Calculated properties

According to HSE06+D3, Pb7BeTi12O32 (space group Cm) has a cell volume per atom of 13.2 Å3/atom.
According to DFT-r2SCAN, a substitutionally disordered alloy of Cu2Cd0.083Zn0.917GeSe4 (space group I-42m) has a cell volume per atom of 21.9 Å3/atom.
At the DFT-r2SCAN level, LaY2Sn7 (space group Cmmm) shows a cell volume per atom of 26.9 Å3/atom.
According to DFT-r2SCAN, Ni5Ge3 (space group R-3m) has a cell volume per atom of 13.1 Å3/atom.
At the DFT-r2SCAN level, TmNi10Si2 (space group P4/nmm) shows a cell volume per atom of 11.6 Å3/atom. Experiment gives TmNi10Si2 (P4/nmm) a volume of 11.94 Å³/atom (diffraction).
According to DFT-r2SCAN, Tl2S (space group P31m) has a cell volume per atom of 30.6 Å3/atom. In experiments on Tl2S (R3), the volume is 28.91 Å³/atom (diffraction).
At the DFT-r2SCAN level, Pb5STe4 (space group R-3m) shows a cell volume per atom of 33.1 Å3/atom.
At the optB86b-vdW level, EuB6 (space group Pm-3m) shows a cell volume per atom of 10.2 Å3/atom. When it is measured, the volume is 10.51 Å³/atom (diffraction).
According to DFT-r2SCAN, Ca3SnN (space group Pm-3m) has a cell volume per atom of 23.3 Å3/atom.
At the MS1 level, B20 CrSi shows a cell volume per atom of 11.8 Å3/atom. When it is measured, the volume is 12.33 Å³/atom (diffraction).
According to DFT-PBEsol, Zn2SiO4 (space group Fd-3m) has a cell volume per atom of 9.7 Å3/atom. In experiments on Zn2SiO4 (R-3), the volume is 12.46 Å³/atom (diffraction).
According to DFT-r2SCAN, InGa2Sb3 (space group Cmc21) has a cell volume per atom of 30.8 Å3/atom.